{"formula": "Zr3TiO8", "sg": "P-43m", "xc": "PBEsol", "shear modulus (VRH average) [GPa]": 52.03, "VRH-averaged elastic modulus E [GPa]": 145.0, "elastic stiffness constant C11 [GPa]": 392.8, "elastic stiffness constant C12 [GPa]": 142.3, "elastic stiffness constant C44 [GPa]": 26.16}
{"formula": "Hf4AuGa", "sg": "I422", "xc": "vdW-DF3-opt2", "average volume per atom [A^3/atom]": 19.7}
{"formula": "CClN", "sg": "I4mm", "xc": "PET-MAD-S 1.6+D3(BJ) (machine-learned potential)", "remark": "without LO-TO splitting", "highest optical phonon frequency at Γ [cm-1]": 2212, "experiment": "CClN (Pmmn): highest zone-centre phonon 2210 cm⁻¹ (polycrystal, 78 K, Raman)"}
{"formula": "Al3Rh2Y2", "sg": "C2/m", "xc": "r²SCAN", "DOS at the Fermi level [per eV per atom]": 0.46}
{"formula": "NpHo6O12", "sg": "R-3", "xc": "r²SCAN", "remark": "4f moments left out; the magnetic order is undecided", "net magnetization [μ_B/atom]": 0.05}
{"formula": "CsYIn2Br6", "sg": "R3", "xc": "r²SCAN", "effective mass of electrons [m_e]": 2.44}
{"formula": "ZrSe2Cl2", "sg": "C2/m", "case": "sheet, 2 layers", "xc": "HSE06+D3", "surface electron affinity [eV]": 4.15}
{"formula": "VNbO5", "sg": "Pnma", "case": "electrons", "xc": "r2SCAN + spin-orbit coupling", "Seebeck coefficient S at T = 900 K and doping concentration 1e+18 cm⁻³ [μV/K]": -676, "Seebeck coefficient S at T = 900 K and doping concentration 1e+19 cm⁻³ [μV/K]": -478, "Seebeck coefficient S at T = 900 K and doping concentration 1e+20 cm⁻³ [μV/K]": -285, "Seebeck coefficient S at T = 900 K and doping concentration 1e+21 cm⁻³ [μV/K]": -126}
{"formula": "RhPt9Cu2", "sg": "P4/mmm", "xc": "r2SCAN + spin-orbit coupling", "magnetocrystalline anisotropy energy per unit volume [MJ/m³]": 1.54, "magnetic anisotropy ΔE [meV per magnetic atom]": 1.7}
{"formula": "Pt2B", "sg": "P6_3/mmc", "xc": "r²SCAN", "partial DOS of Pt 5d states at EF per eV and Pt atom": 0.57, "partial DOS of B 2p states at EF per eV and B atom": 0.40}
{"formula": "BiCu2CsCl6", "sg": "R-3", "case": "-1% uniaxial strain along [0001]", "xc": "PBEsol", "remark": "without LO-TO splitting", "highest optical phonon frequency at Γ [cm-1]": 279}
{"formula": "YCuNiGe2", "sg": "I-4m2", "xc": "PBEsol", "elastic stiffness constant C33 [GPa]": 194.6, "elastic stiffness constant C44 [GPa]": 62.42, "orientationally averaged unscreened plasma frequency [eV]": 5.379, "free-carrier plasma energy in the ab plane [eV]": 4.716, "bare c-axis plasma frequency ωp,c [eV]": 6.505, "direction-averaged ρλ [10⁻¹⁶ Ω m²]": 12.03}
{"formula": "Sr2MnP3O11(011)", "sg": "P2_1/c", "case": "terminated by SrO4 over O, from the bulk band edges", "xc": "r2SCAN+U", "surface IP [eV]": 6.80}
{"formula": "Ga3Ag3Sr", "sg": "R-3m", "xc": "r²SCAN", "spectral extent of optical hyperbolicity [eV]": 0.00, "mean imaginary dielectric constant ε₂ due to interband transitions at wavelengths of 800 to 2500 nm": 55}
{"formula": "Sr2Ge2Se5", "sg": "P2_1/c", "case": "Br_{Se}, site 4e at 0.32 0.51 0.29, in the growth that favours it most", "xc": "r2SCAN+rVV10 with HSE06 band edges", "remark": "further charges may be stable", "formation energy (EF = Eg/2) [eV]": 0.17}
{"formula": "Cu3Ni2Pt", "sg": "P-6m2", "xc": "LDA", "computed energy band gap [eV]": 0.00}
{"formula": "Ca2Mg2CN4", "sg": "Pnma", "xc": "HSE06", "remark": "without LO-TO splitting", "highest optical phonon frequency at Γ [cm-1]": 2149}
{"formula": "Au3K2RbSb2", "sg": "R-3m", "xc": "HSE06", "computed smallest direct band-gap energy Eg,dir [eV]": 1.48, "computed Eg^SOC [eV]": 1.16, "computed minimum direct band gap with spin-orbit coupling [eV]": 1.16}
{"formula": "Al3Ga2Sr2Ba", "sg": "P6_3/mmc", "xc": "r²SCAN", "mean imaginary dielectric constant ε₂ due to interband transitions at wavelengths of 800 to 2500 nm": 30}
{"formula": "orthorhombic BiSbSe3", "sg": "Pnma", "case": "Sb on Bi's site, in the growth that favours it most", "xc": "r2SCAN+rVV10 with HSE06 band edges", "remark": "further charges may be stable", "formation energy (EF = Eg/2) [eV]": -0.02}
{"formula": "InPd12Y4", "sg": "Im-3m", "xc": "r²SCAN", "electric field gradient Vzz at Y [×10²¹ V/m²]": 0.45, "electric field gradient asymmetry η at the yttrium nucleus": 0.00, "electric field gradient Vzz at In [×10²¹ V/m²]": 0.00}
{"formula": "HfTa2Mo", "sg": "Immm", "xc": "r²SCAN", "average Bader volume of Hf [Å3]": 15.0, "average Bader volume of Ta [Å3]": 19.0, "average Bader volume of Mo [Å3]": 20.1}
{"formula": "KLiWS4", "sg": "P21/m", "xc": "r2SCAN+rVV10", "computed energy band gap [eV]": 1.82}
{"formula": "BaInGa2Sn", "sg": "Imm2", "xc": "r²SCAN", "formation energy from the elements [eV/atom]": -0.45}